{"formula": "Ta2B (I4/mcm, Z = 4, diffraction)", "source": "experimental", "cell volume V [Å³]": 162.7}
{"formula": "EuGa4 (BaAl4-type tetragonal, I4/mmm, Z = 2, 300 K, powder XRD)", "source": "experimental", "cell volume V [Å³]": 206}
{"formula": "Cd(OH)Cl (CdI2 type, P63mc, 8 atoms per cell)", "source": "experimental", "cell volume V [Å³]": 119.1}
{"formula": "UAl8Mn4 (ThMn12 type, I4/mmm, Z = 2, X-ray diffraction)", "source": "experimental", "cell volume V [Å³]": 399.7}
{"formula": "GaAs (F-43m, Z = 4)", "source": "experimental", "cell volume V [Å³]": 175.6}
{"formula": "NiS (β, NiAs type, P63/mmc, 4 atoms per cell, prepared at 700 °C, X-ray powder diffraction)", "source": "experimental", "cell volume V [Å³]": 54.74}
{"formula": "PuAl2 (Cu2Mg type, Fd-3m, 24 atoms per cell)", "source": "experimental", "cell volume V [Å³]": 483.4}
{"formula": "TaN (P6/mmm, 6 atoms per cell, diffraction)", "source": "experimental", "cell volume V [Å³]": 67.71}